Crystal & Space group & Case & Method & Result & measured \\
\hline
PtSi (platinum silicide) & I4/mcm, no. 140 & - & PBEsol + SOC & phonon energy at 50% accumulation of the 77 K electrical resistivity 9.0 meV & - \\
ordered Sn0.5Si0.5F3 & Fm-3m, no. 225 & hole carriers & r2SCAN + SOC & thermoelectric power (TEP) at 300 K with doping of 1e+18 per cubic centimetre 771 μV/K; thermoelectric power (TEP) at 300 K with doping of 1e+19 per cubic centimetre 573 μV/K; thermoelectric power (TEP) at 300 K with doping of 1e+20 per cubic centimetre 374 μV/K; thermoelectric power (TEP) at 300 K with doping of 1e+21 per cubic centimetre 174 μV/K & - \\
double perovskite Sr2SmSbO6 & - & - & r²SCAN & per-atom electron population of the occupied O(2p) states 5.1; band center ε_2p − E_VBM of occupied O states -1.45 eV & - \\
ordered Cd0.2Zn0.8Se0.8Te0.2 & R3m, no. 160 & biaxially strained by +1.6% in the (11-20) plane & Stillinger-Weber (force field) & lowest optical phonon frequency at Γ (imaginary shown as negative) 37.87 cm-1 & - \\
TiTaO4 (titanium tantalum oxide) & I41md, no. 109 & - & r2SCAN+U & magnetic moment 0.00 Bohr magnetons per atom & - \\
La5Al4Br4 (lanthanum aluminum bromide) & I4/mcm, no. 140 & - & r2SCAN+rVV10 & mean imaginary part of the interband dielectric function from 800 to 2500 nm 20 & - \\
intermetallic Nb2Al & P42/mnm, no. 136 & - & r²SCAN & highest lattice vibrational frequency 395 cm-1; average phonon frequency 210 cm-1; ΘD from the first moment of the phonon DOS 403 K; largest gap in the vibrational density of states (VDOS) 22 cm-1; energy of zero-point lattice vibrations 39.1 meV atom⁻¹; gravimetric heat capacity at constant volume (298 K) 0.320 J g⁻¹ K⁻¹ & - \\
TaPd4Zn5 & P4/mmm & - & r²SCAN & ρλ product along the least favorable axis 14.4 ×10⁻¹⁶ Ω m² & - \\
ordered Rb0.5Na2.5Hg & Immm, no. 71 & - & r²SCAN & formation energy per atom -0.14 eV per atom & - \\
intermetallic ScCoPt2 & P4/mmm, no. 123 & - & r²SCAN & formation energy per atom -0.85 eV per atom & - \\
intermetallic VFeCo4Ga2 & P4/mmm, no. 123 & - & r²SCAN & mean atomic volume 11.7 Å³/atom & - \\
ZrCoGe2 (zirconium cobalt germanide) & P4/nmm, no. 129 & - & SevenNet-0 (machine-learned potential) & lowest optical phonon frequency at Γ (imaginary shown as negative) 75.07 cm-1 & - \\
Ba3Sr2 & R-3m & - & r²SCAN & Ba 5d partial density of states at the Fermi level per eV per Ba atom 1.20; Sr 4d partial density of states at the Fermi level per eV per Sr atom 0.62 & - \\
Li3Mn2NpSe6 & C2/m & - & r²SCAN & magnetic moment 1.00 Bohr magnetons per atom & - \\
ordered In0.5Ga0.5S0.5Se0.5 & R3m, no. 160 & - & PET-OMat-S+D3(BJ) (machine-learned potential) & GH 18.78 GPa; Young's modulus (Voigt–Reuss–Hill average) 46.95 GPa; single-crystal elastic constant C11 84.44 GPa; single-crystal elastic constant C12 24.22 GPa; single-crystal elastic constant C13 11.34 GPa; single-crystal elastic constant C33 40.92 GPa & - \\
intermetallic RhNi2Zn3 & P4/mmm, no. 123 & - & MACE-MPA-0 (machine-learned potential) & formation energy per atom -0.30 eV per atom & - \\
LaScSe3 (lanthanum scandium selenide) & Pnma, no. 62 & 600 K & r2SCAN+rVV10 & κ_lat (a axis) 0.73 W/m-K; lattice thermal conductivity κl in the b direction 1.3 W/m-K; κph ∥ c 0.72 W/m-K & - \\
Li24Hf12AsN23 & P31m, no. 157 & - & HSE & calculated electronic band gap Eg with SOC included 2.39 eV & - \\
Sr2TmTaO6 (strontium thulium tantalum oxide) & P21/c, no. 14 & 300 K & r²SCAN & cutoff frequency for 50% of the phonon heat transport in 100 nm grains 77 cm-1; cutoff frequency for 90% of the phonon heat transport in 100 nm grains 275 cm-1 & - \\
Y3NiPt2Sn3 & P-62m & - & r²SCAN & reflection dip wavelength λ_dip 480 nm; dip reflectance 42 % & - \\
Ti(IO3)2F2 & P21, no. 4 & - & r2SCAN+rVV10 & energy above the convex hull 0.0 meV atom⁻¹; cohesive energy 3.93 eV per atom; density 4.75 g/cc; formation energy per atom including spin-orbit coupling -1.497 eV per atom & - \\
intermetallic Pt2ZnGa & P4/mmm, no. 123 & pair: Ga Zn & a learned potential & minimum ΔE_swap for one atom pair (MLIP energies and geometries, no DFT relaxation) 0.11 eV; lowest alternative site-ordering energy with the crystal as zero, by MLIP on cells optimised with the MLIP and not DFT (smallest cells, or any cell when clearly below zero) -4 meV atom⁻¹ & - \\
ordered In0.75Al0.25N(001) & Cm, no. 8 & half a plane of In termination above N, from the bulk band edges & r²SCAN & CBM depth below vacuum 3.81 eV & - \\
FeNiRhPd & Pmmm & - & r²SCAN & logarithmic volume derivative of the magnetic moment 0.50; bulk modulus B 205 GPa & - \\
UPtGa & P-62m & - & r²SCAN & single-axis rms displacement u_rms (U, 0 K) 0.030 Å; single-axis rms displacement u_rms (Pt, 0 K) 0.032 Å; single-axis rms displacement u_rms (Ga, 0 K) 0.042 Å & - \\
rock-salt BaO & - & - & r²SCAN & GH 37.27 GPa; Young's modulus (Voigt–Reuss–Hill average) 96.07 GPa; single-crystal elastic constant C11 131.6 GPa; single-crystal elastic constant C12 48.03 GPa; single-crystal elastic constant C44 34.53 GPa; Poisson's ratio from the Hill-averaged bulk and shear moduli 0.289 & shear modulus 36.7 GPa (rock salt, 280 K, adiabatic, Hill average of single-crystal constants, ultrasonic pulse), C11 126.1 GPa (experimental value quoted from Madelung's handbook), C12 48.1 GPa (single crystal, 293 K, ultrasonic), C44 34 GPa (NaCl structure), Poisson's ratio 0.287 (rock salt, 296 K, adiabatic, Hill average of single-crystal constants, ultrasonic pulse) \\
BaCu2InS4 (barium copper indium sulfide) & I-42m, no. 121 & - & HSE & calculated electronic band gap 0.00 eV & - \\
C4Br6 & C2/m & - & LDA & lowest optical phonon frequency at Γ (imaginary shown as negative) -27.62 cm-1 & - \\
PbNiCo3O8 (lead nickel cobalt oxide) & C2/m, no. 12 & - & r2SCAN+U & modulus of rigidity 70.3 GPa; elastic modulus (E) 178 GPa; Poisson ratio (ν) 0.27; density 6.36 g/cc; bulk modulus B 123 GPa; universal anisotropy index (5G_V/GR + KV/KR − 6) 0.62 & - \\
Mg2HgTe3 (magnesium mercury telluride) & Cc, no. 9 & La_{Hg} defect & r2SCAN+rVV10 with HSE06 band edges & (-/+) level relative to the valence band maximum 1.64 eV; (-/+) level's depth below the conduction band minimum 0.43 eV & - \\
Cu2CdGeTe2Se2 & Fmm2, no. 42 & V_{Cu} defect & r2SCAN+rVV10 with HSE06 band edges & (-/0) level relative to the valence band maximum 0.03 eV; (-/0) level's depth below the conduction band minimum 0.58 eV & - \\
ordered Cs3AuI0.5Br1.5 & C2, no. 5 & - & GGA-PBEsol & formation energy per atom -1.27 eV per atom & - \\